{"compound": "CsLiOsCl6 (cesium lithium osmium chloride)", "space_group": "P312", "method": "r2SCAN+rVV10", "calculated smallest direct gap [eV]": 0.44, "calculated Eg (with SOC) [eV]": 0.28}
{"compound": "K2ScGaBr6 (potassium scandium gallium bromide)", "space_group": "R-3", "method": "hybrid DFT (HSE06)", "calculated smallest direct gap [eV]": 3.40, "calculated Eg (with SOC) [eV]": 3.39}
{"compound": "C14H15N3O5S2", "space_group": "P1", "method": "hybrid DFT (HSE06)", "calculated smallest direct gap [eV]": 2.92, "calculated Eg (with SOC) [eV]": 2.92}
{"compound": "Tl2Hg3Se4 (thallium mercury selenide)", "space_group": "C2/c", "method": "optB86b-vdW", "calculated smallest direct gap [eV]": 0.94, "measured": "optical gap = 1.57 eV (at an unstated temperature)"}